Simulation summary

At the HSE level, C10H16B2Cl6P2 (#36) shows a calculated electronic band gap of 5.16 eV.
At the r2SCAN+rVV10 level, AgBrF3 (#1) shows a calculated electronic band gap of 0.57 eV.
In experiments on Cu2CdGeS4 (Pmn21), the band gap is 2.05 eV (orthorhombic wurtzite-like, quoted from earlier experiment). At the an optimally tuned hybrid with spin-orbit coupling level, wurtzite-stannite Cu2CdGeS4 (Pmn21) (on the r2SCAN structure) shows a calculated electronic band gap of 1.87 eV.
According to HSE, K2SnCl4 (#9) has a calculated electronic band gap of 4.79 eV.